Calculated properties

Q: What does r2SCAN give for Al$_2$Cu$_2$S$_3$Te (C2) (remark: signs depend on the cell's orientation)?
A: The piezoelectric strain coefficient (d14) is -0.3 pC/N, the piezoelectric strain coefficient (d16) is 1.3 pC/N, the piezoelectric strain coefficient (d21) is 1.5 pC/N, the piezoelectric strain coefficient (d22) is -0.9 pC/N, the piezoelectric strain coefficient (d23) is -0.9 pC/N and the piezoelectric strain coefficient (d25) is 0.0 pC/N.

Q: What does r2SCAN+SOC give for an AuS$_4$V$_2$(110) slab (Imm2) (9.2 Å film)?
A: The calculated band gap is 0.0 eV.

Q: What does r2SCAN shifted to the HSE06 gap give for FSY (R-3m)?
A: The refractive index at 589 nm (across c) is 2.15 and the refractive index at 589 nm (along c) is 2.25.

Q: What does r2SCAN give for AgAu6Ga (P4/mmm)?
A: The electrons per atom (filled shells, Ag 4d) is 9.9, the band centre from the Fermi level (filled shells, Ag 4d) is -4.60 eV, the electrons per atom (filled shells, Au 5d) is 9.7, the band centre from the Fermi level (filled shells, Au 5d) is -4.60 eV, the electrons per atom (filled shells, Ga 4s) is 1.5 and the band centre from the Fermi level (filled shells, Ga 4s) is -6.52 eV.

Task: estimate the r2SCAN result for YGa deposited on β-Ga$_2$O$_3$(010).
Answer: interface energy -1.31 J/m²

Task: estimate the Boltzmann equation in PET-MAD, on a structure that the potential relaxed and DFT didn't result for LuNbO$_8$Zr$_2$ (C2) (temperature: 300).
Answer: mean lattice thermal conductivity at 300 K by the Boltzmann equation in a learned potential 1.92 W/(m K) and mean width of the phonons, as a share of their frequency, at 300 K by the Boltzmann equation in a learned potential 4.50 %

Task: estimate the r2SCAN result for monoclinic double perovskite Ba$_2$NbNdO$_6$ (C2/m).
Answer: mean Bader charge (Ba) 1.58 e, mean Bader charge (Nd) 2.17 e, mean Bader charge (Nb) 2.87 e and mean Bader charge (O) -1.37 e

Task: estimate the r2SCAN result for tetragonal Ge$_2$O$_7$Tm$_2$.
Answer: electrons per atom (filled shells, Tm 5d) 1.1, band centre from the valence band top (filled shells, Tm 5d) -2.41 eV, electrons per atom (filled shells, Ge 4s) 0.5, band centre from the valence band top (filled shells, Ge 4s) -6.60 eV, electrons per atom (filled shells, Ge 4p) 1.0 and band centre from the valence band top (filled shells, Ge 4p) -3.53 eV

Q: What does r2SCAN+rVV10 give for Sn4SeS3 (R3)?
A: The net moment is 0.0 μB per atom.

Task: estimate the r2SCAN result for GeMn$_2$MoN (P4/mmm).
Answer: mean Bader basin volume (Mo) 14.5 Å³, mean Bader basin volume (Mn) 10.7 Å³, mean Bader basin volume (Ge) 18.5 Å³ and mean Bader basin volume (N) 8.8 Å³

Q: What does r2SCAN give for HgPPd$_5$ (P4/mmm)?
A: The interband ε2 (3 eV) is 11 and the interband ε2 (5 eV) is 4.8.

Task: estimate the r2SCAN result for Ca$_2$CuInRh (Imm2).
Answer: unscreened plasma energy of free electrons 4.64 eV, least unscreened plasma energy over polarisations 3.55 eV, lowest plasmon 10.97 eV, plasmonic quality −ε1/ε2 at 633 nm 0.25, sunlight absorbed by an opaque piece 39 % and daylight through a 10 nm film 33 %

Q: What does r2SCAN+rVV10 give for C16H12ClN3S (P-1)?
A: The nearest neighbours (C–H) is 1.08 Å, the nearest neighbours (C–N) is 1.29 Å, the nearest neighbours (C–C) is 1.38 Å, the nearest neighbours (C–S) is 1.73 Å and the nearest neighbours (C–Cl) is 1.74 Å.

Q: What does an estimate of Ce³⁺'s light (PBEsol ΔSCF and a learned potential's force constants, scaled to measurement) give for GdH$_6$NaRb$_2$ (Fm-3m) (remark: in a strongly distorted host)?
A: The estimated energy of Ce³⁺'s 5d-4f emission is 1.73 eV.

Task: estimate the HSE06 result for the $\mathrm{Ba_{Cu}}$ defect in BaCu$_2$S$_4$Sn (P3$_1$21).
Answer: transition level above valence band (+1/-1) 1.28 eV and transition level below conduction band (+1/-1) 0.32 eV

Task: estimate the r2SCAN shifted to the HSE06 gap result for Ba$_3$O$_9$Sc$_4$ (R-3m).
Answer: refractive index at 589 nm (across c) 2.03 and refractive index at 589 nm (along c) 2.10